Reported measurements

[measured] Ni10SnP3 (P-3m1, 42 atoms per cell, diffraction): cell volume = 491 Å³
[measured] NbCl4F (P-1, 24 atoms per cell, diffraction): cell volume = 648 Å³
[measured] Cs2NaScF6 (cubic, perovskite-related, Fm-3m, Z = 4): cell volume = 694 Å³
[measured] C6H6ON4 (P21/c, 68 atoms per cell, 293 K, diffraction): cell volume = 729 Å³
[measured] H7ClO7 (Pbca, 120 atoms per cell, diffraction): cell volume = 1100 Å³
[measured] V2MoO8 (Cmm2, 22 atoms per cell, diffraction): cell volume = 290 Å³
[measured] Ti (cph, P63/mmc, 2 atoms per cell): cell volume = 35 Å³
[measured] Sb2O3 (Fd-3m, Z = 16, diffraction): cell volume = 1390 Å³
[measured] Ca2Sb (I4mm, Z = 4, diffraction): cell volume = 360 Å³
[measured] Tl (hcp, P63/mmc, 2 atoms per cell, 298 K): cell volume = 57 Å³
[measured] Fe7Mo6 (R-3m, hexagonal axes, 39 atoms per cell, diffraction): cell volume = 505 Å³
[measured] Mo2GaC (MAX phase, P63/mmc, 8 atoms per cell): cell volume = 103 Å³
[measured] La2Al2I (P63/mmc, Z = 2): cell volume = 291 Å³
[measured] MgSO4 (Pnma, Z = 4, 4 K, diffraction): cell volume = 271 Å³
[measured] CsLi2BS3 (Pnma, Z = 4, diffraction): cell volume = 647 Å³
[measured] PbI2 (hexagonal layered, P-3m1, 3 atoms per cell): cell volume = 126 Å³
[measured] MnAs (B8, P63/mmc, 4 atoms per cell, approximate composition): cell volume = 68 Å³
[measured] SiC (3C cubic zincblende, F-43m, Z = 4, powder diffraction reference card): cell volume = 83 Å³
[measured] SmSi2Ag2 (I4/mmm, 10 atoms per cell, diffraction): cell volume = 186 Å³
[measured] YNiSn (Pnma, Z = 4, Guinier powder X-ray diffraction): cell volume = 242 Å³